DFT results

r²SCAN+rVV10 gives a cubic Pd3Sn(100)/cubic CaS(100) junction, fit 2 a minimum interfacial distance of 2.41 Å and an interface dipole Δ of 1.82 eV. r2SCAN gives the (110) surface of MgB7 (Imma) (ending in half a plane of Mg over 2 B) a Mg surface-atom displacement along the outward normal, referenced to the slab center of 0.23 Å. r2SCAN predicts that Sc6RuSe2 (P-62m) (at 3 GPa) has a mean atomic volume of 19.4 Å^3/atom. r2SCAN gives CaNdScO4 (Pnma) an E_form of -3.59 eV atom⁻¹. r²SCAN with HSE06 band edges gives Al_Ge in GeS4Si (#82) (remark: further charges may be stable) an acceptor ionization energy (0/-) of 0.84 eV and a (0/-) level's depth below the conduction band minimum of 2.74 eV. rVV10 predicts that an ultrathin sheet of Te3V2 (#12) (1L) has a cleavage energy of 0.44 J/m2. r2SCAN predicts that NdPPd (#194) has a TCR at 300 K of 0.36 % per K, a ρ(77 K) of 7.1 μΩ·cm, a ρ_wire (8 nm, 300 K, best of three axes) of 58 μΩ·cm, a current-weighted MFP at 300 K of 8.7 nm, a Drude relaxation time at 300 K of 14 fs and a Wiedemann–Franz electronic thermal conductivity at 300 K of 17 W m⁻¹ K⁻¹. r2SCAN predicts that Gd2Pd3PtSn2 (#156) has a Gd 5d partial density of states at the Fermi level per eV per Gd atom of 0.56, a Gd 4f partial density of states at the Fermi level per eV per Gd atom of 0.031, a Pd 4d partial density of states at the Fermi level per eV per Pd atom of 0.18, a Pt 5d partial density of states at the Fermi level per eV per Pt atom of 0.19, a Sn 5s partial density of states at the Fermi level per eV per Sn atom of 0.027 and a Sn 5p partial density of states at the Fermi level per eV per Sn atom of 0.61. r²SCAN+rVV10 with HSE06 band edges predicts that F_Se in MgSe2Zn (#156) (Wyckoff position 1b at (1/3, 2/3, 0.13)) has a no-phonon line energy for hole trapping by the defect in charge state -1 of 2.34 eV, a Franck–Condon shift for hole capture at charge -1 of 1.07 eV, an average phonon energy ⟨ħω⟩ for hole trapping at a defect of charge -1 of 24 meV, a Huang–Rhys factor S (lower bound, hole capture, q = -1) of 44.3, a classical hole capture barrier (q = -1) of 0.38 eV and a PL peak position for radiative hole capture by the -1 charge state of 1.27 eV. r2SCAN gives Cs2CeCl6 (P-3m1) a mean atomic volume of 33.3 Å^3/atom. In experiments on it, the volume is 32.48 Å³/atom (diffraction). r2SCAN predicts that P3TeY4 (#194) has a bulk modulus K of 84 GPa. r2SCAN gives Ni12Ti (#139) a μ_0M_s of 0.49 T and a spin polarization at the Fermi level of -68 %. r²SCAN+rVV10 predicts that K3S6UY2 (#12) has a μ_0M_s of 0.11 T. r²SCAN + SOC predicts that electrons in HoMgIn (P-62m) (remark: The undoped crystal's own electrons and holes change the coefficient by 10 μV/K or more up to 10²¹ per cm³ at 300 K, up to 10²¹ at 600 K and up to 10²¹ at 900 K, and the second set's often at heavier doping and lower temperature too. Those values hang on the overlap, and on giving electrons and holes the same relaxation time. r2SCAN can close a real gap. In the DFT code and without spin-orbit coupling, HSE06 gives these bands no gap) has a Seebeck coefficient at 300 K and a carrier concentration of 1e+18 cm⁻³ of -14 uV/K, a Seebeck coefficient at 300 K and a carrier concentration of 1e+19 cm⁻³ of -14 uV/K, a Seebeck coefficient at 300 K and a carrier concentration of 1e+20 cm⁻³ of -14 uV/K and a Seebeck coefficient at 300 K and a carrier concentration of 1e+21 cm⁻³ of -15 uV/K. r2SCAN gives the (100) surface of Y3ZnN (Pnma) an electron work function of 2.58 eV. r²SCAN+rVV10 predicts that NiS3Ta (#11) has a modulus of rigidity (G) of 26.6 GPa, an elastic modulus of 66.5 GPa, a negative ratio of transverse to axial strain of 0.25, a calculated density of 5.90 g/cc, a hydrostatic bulk modulus of 35.1 GPa and a universal anisotropy index (5G_V/G_R + K_V/K_R − 6) of 3.5.